Calculated properties

Ti2Ta2GeSi [P4mm]
functional: vdW-DF3-opt1
density of states within about 0.2 eV of the Fermi level: 0.576 states/eV per atom

Ni9Cr2W [P4/mmm]
functional: DFT-r2SCAN
colour CIELAB (L*): 84
colour CIELAB (a*): 0.00
colour CIELAB (b*): -1
colour CIELAB (C*): 1

Cu2MnSn [Fm-3m]
functional: r²SCAN+SOC
orbital moments (spins along a, Cu): 0.004 μB
orbital moments (spins along a, Mn): 0.009 μB

Pt2RhLa [R-3m]
functional: DFT-r2SCAN
electrons per atom (filled shells, La 5d): 2.1
band centre from the Fermi level (filled shells, La 5d): -3.15 eV
electrons per atom (filled shells, La 4f): 0.2
band centre from the Fermi level (filled shells, La 4f): -2.20 eV
electrons per atom (filled shells, Rh 4d): 8.3
band centre from the Fermi level (filled shells, Rh 4d): -2.17 eV

Zr2VN3 [C2/m]
functional: DFT-HSE06
density of states within about 0.4 eV of the Fermi level: 0.150 states/eV per atom
spin polarisation near the Fermi level: -37.26 %
largest spin moment on one atom: 2.111 μB

Mo3Bi10O24 [C2]
functional: DFT-HSE06
calculated least direct gap: 3.82 eV
calculated band gap with spin-orbit coupling: 3.66 eV
calculated least direct gap with spin-orbit coupling: 3.66 eV

Zn3AgKO4 [Cm]
functional: WC
calculated band gap: 0.3 eV

Rb2SeBr4 [I4/mmm]
functional: DD-RSH-CAM
calculated band gap: 4.3 eV

RuLiRbCl6 [P312]
functional: r²SCAN+rVV10 shifted to the HSE06 gap
refractive index at 589 nm (across c): 1.43
refractive index at 589 nm (along c): 1.91

Mo2Y5O12 [Pmn21], temp. 300 K
functional: r²SCAN+U
frequency below which heat is carried (50%): 58 cm-1
frequency below which heat is carried (90%): 150 cm-1

FeCr2O4 [I41/amd]
functional: r²SCAN+U
remark: without scattering by spins
lattice thermal conductivity along a at 300 K by the Boltzmann equation in r2SCAN+U: 19.39 W/(m K)
lattice thermal conductivity along b at 300 K by the Boltzmann equation in r2SCAN+U: 19.39 W/(m K)
lattice thermal conductivity along c at 300 K by the Boltzmann equation in r2SCAN+U: 18.72 W/(m K)
lattice thermal conductivity in its best direction at 300 K by the Boltzmann equation in r2SCAN+U: 19.39 W/(m K)
mean lattice thermal conductivity with one isotope of each element at 300 K by the Boltzmann equation in r2SCAN+U: 19.30 W/(m K)
observed: FeCr2O4 (chromite, Fd-3m): thermal conductivity 2.52 W/(m K) (polycrystal, 298 K)

cubic antiperovskite Ca3GeO [Pm-3m], under 1 GPa
functional: B3LYP
calculated smallest direct gap: 0.995 eV
median energy of the optical transitions: 3.561 eV
observed: Ca3GeO (Imma): optical gap 0.8 eV (from a Tauc plot for a direct gap, at room temperature, by diffuse reflectance, on a pressed powder)